compound & space group & system & method & remark & computed band gap [eV] & experimental value \\
\hline
ZnS2O7 & P-1 & - & HSE & - & 7.00 & - \\
In2AlP3 & C2221 & - & mTASK & - & 2.78 & - \\
rhombohedral LaWN$_3$ & - & - & G0W0 with spin-orbit coupling & - & 1.77 & band gap = 1.2 eV (powder) \\
Fe$_7$Ni$_2$ & P$\bar{3}$m1, no. 164 & biaxially strained by +3.6% in the (0001) plane & HSE & - & 0.00 & - \\
C$_2$H$_6$Hg & P2$_1$/c, no. 14 & at 1 GPa & HSE06+D3 & - & 5.04 & - \\
Ag$_4$Al & Immm, no. 71 & at 10 GPa & HSE & - & 0.00 & - \\
Ga$_4$AsPSb$_2$ & I$\bar{4}$, no. 82 & +1% axial strain in the [100] direction & B3LYP & - & 0.91 & - \\
ZnIn$_2$SnN$_4$ & Pm, no. 6 & keeping the ZnGa$_2$SnN$_4$ lattice & r2SCAN+rVV10 & doubtful: the gap is so narrow that the bands may be crossed or inverted & 0.13 & - \\
Rb$_2$CuCl$_4$ & Cmce, no. 64 & - & DFT-LDA & - & 0.00 & - \\
V$_6$Cr$_3$Mo & Amm2, no. 38 & - & r²SCAN & - & 0.00 & - \\
HfZrOs$_2$Ir$_2$Al$_2$ & P$\bar{4}$m2, no. 115 & - & HSE & - & 0.99 & - \\
Nd$_2$B$_6$O$_{10}$(OH)$_4$·H$_2$O & C2/c, no. 15 & - & HSE & 4f levels left out & 7.32 & - \\
LuGaO$_3$ & P2$_1$/c, no. 14 & - & r2SCANh & - & 4.77 & - \\
Ba3SiTe5 & I4/mcm & - & HSE & - & 0.97 & - \\
Y$_3$In$_3$ZrTe$_8$ & R$\bar{3}$m, no. 166 & - & r2SCAN+rVV10 & - & 0.00 & - \\
ordered MgAs$_{0.5}$P$_{1.5}$ & C2, no. 5 & - & HSEsol+SOC & - & 1.76 & - \\
AgAuNb$_2$S$_4$ & P$\bar{3}$m1, no. 164 & - & r²SCAN & - & 0.00 & - \\
YbPb$_3$ & - & film with its surfaces parallel to the (111) planes, thickness ≈ 8 Å, Sn substituted for the outermost Pb & HISS & - & 0.00 & - \\
RbSbH$_2$Br$_8$ & P$\bar{1}$, no. 2 & - & r2SCAN+rVV10 & - & 1.31 & - \\
Hf$_3$TaPd$_2$ & P4mm, no. 99 & - & mBEEF & - & 0.00 & - \\
Na$_3$LiCuTeO$_6$ & C2, no. 5 & - & HSE & - & 3.83 & - \\
Hf$_4$AsGaN$_2$ & P$\bar{6}$m2, no. 187 & - & r2SCAN+SOC & - & 0.00 & - \\
NbW$_4$PtAl$_2$ & Pm, no. 6 & - & HSEsol+SOC & - & 0.00 & - \\
YAg$_2$InS$_4$ & Imma, no. 74 & - & HSE & - & 1.05 & - \\
NaTl2AlBr6 & P-3m1 & - & HSE & - & 4.35 & - \\
BaIn$_2$BiSb & P$\bar{3}$m1, no. 164 & - & r2SCAN+rVV10 & without spin-orbit coupling & 0.00 & - \\
SmY3O6 & Ia-3 & - & HSE & 4f levels left out & 5.55 & - \\
Cs$_2$UO$_4$ & I4/mmm, no. 139 & biaxially strained by +2.25% in the (001) plane & PBE0+SOC & doubtful: the k-points may have missed a band edge, or a crossing of bands & 3.92 & - \\
Pb4O2SBr2 & C2/m & - & HSE & - & 2.41 & - \\
HgZn3S4 & Pmn21 & - & HSE & - & 2.39 & - \\
Au$_7$Sn & Fm$\bar{3}$m, no. 225 & - & HSE12 & - & 0.00 & - \\
ordered Mg$_{0.4}$Zn$_{0.6}$O & R3m, no. 160 & - & PBE0 & - & 3.78 & Mg0.4Zn0.6O (alloy, wurtzite, P63mc): optical gap = 4.35 eV (film, 298 K, approximate, excitonic absorption edge, barrier layers, optical transmittance) \\